Computed values

Compound	Symmetry	System	Theory	Remark	Result	observed
Ag5AuGa2	#71	-	r²SCAN	-	Fermi-level DOS including spin-orbit effects 0.29 per eV per atom	-
Cs2ScBr5	#107	-	HSE06	-	calculated smallest direct gap 4.83 eV; calculated band gap with SOC 4.77 eV	-
Li2Si	#166	-	r²SCAN	-	transport spin polarisation Pt (negative for minority spin) 0.00 %; smallest unscreened plasma frequency for any polarisation direction 2.43 eV; plasma frequency maximized over polarization directions 4.78 eV; ρ0λ 23.1 10⁻¹⁶ Ω m²; best-axis ρλ product 17.5 10⁻¹⁶ Ω m²; worst-axis ρλ product 65.8 10⁻¹⁶ Ω m²	-
CsMnInTe3	#15	-	r2SCAN+rVV10	-	Mn spin moment magnitude (with SOC) 4.32 Bohr magnetons	-
TaTiSi2As2	#99	-	PBEsol	-	elastic tensor component C33 324.9 GPa; elastic tensor component C44 95.51 GPa; intraband plasma frequency ωp (isotropic average) 3.574 eV; in-plane Drude plasma frequency 4.112 eV; free-carrier plasma energy in the c direction 2.118 eV; orientationally averaged ρλ figure of merit 20.49 10⁻¹⁶ Ω m²	-
half-Heusler HfIrBi	#216	-	r2SCAN + SOC	The undoped crystal's own electrons and holes change the coefficient by 10 μV/K or more up to 10¹⁹ per cm³ at 300 K, up to 10²⁰ at 600 K and up to 10²⁰ at 900 K, and the second set's often at heavier doping and lower temperature too. Those values, of which some even have their sign reversed, hang on the gap, and on giving electrons and holes the same relaxation time. HSE06 gives these bands no gap	intrinsic electron or hole concentration at 300 K 3.7e+18 cm^-3; intrinsic electron or hole concentration at 600 K 1.2e+19 cm^-3; intrinsic electron or hole concentration at 900 K 2.7e+19 cm^-3	-
SrRuZn3	#221	-	r²SCAN	-	Sr 4d partial density of states at the Fermi level per eV per Sr atom 0.43; Ru 4d partial density of states at the Fermi level per eV per Ru atom 0.38; Zn 3d partial density of states at the Fermi level per eV per Zn atom 0.012	-
Ag2In2SiS6	Cc	-	r²SCAN	-	single-crystal elastic constant C46 -3.5 GPa	-
PaOBr	#166	-	r2SCAN+rVV10 shifted to the HSE06 gap	-	n∞ 3.49; ε_inf 12.2; refractive index at a wavelength of 589 nm 2.78; double refraction at long wavelengths 0.627; birefringence at 589 nm 2.222; absorption threshold for vertical transitions at α = 1 μm⁻¹ 1.06 eV	-
BaCuSbTe3	#11	-	r²SCAN	-	calculated Eg^dir 0.587 eV	-
CaNi3B2	P6/mmm	-	r²SCAN	-	elastic shear modulus 89.0 GPa; Young modulus 229 GPa; Poisson's ratio ν 0.29; density 6.03 g/cc; bulk modulus of elasticity 180 GPa; universal anisotropy index (5G_V/GR + KV/KR − 6) 0.31	-
ZnIn2TeSe3	P1	-	r2SCAN+rVV10 and r2SCAN	-	Fröhlich polaron constant α of conduction electrons 0.373; binding energy of the electron polaron 9.0 meV; polaron mass for electrons 0.15 m_e; Fröhlich polaron coupling constant for holes 0.701; E_bind of the hole polaron 17 meV; mean LO phonon frequency ωLO 24 meV	-
HfPb2GeO8	#65	-	r²SCAN	without LO-TO splitting	highest-frequency Γ mode without LO–TO splitting 736 1/cm	-
Na3TeF	#221	at 6 GPa	CHGNet 0.3.0 (machine-learned potential)	-	mean atomic volume 18 Å3/atom	-
C20H36NiS8	#2	-	r2SCAN+rVV10	-	electron effective mass along a 2.9 m_e	-
zinc-blende InN	-	+2.4% uniaxial strain along [111]	LDA	-	mean atomic volume 15 Å3/atom	unstrained InN (P63mc): volume = 15.39 Å³/atom (diffraction)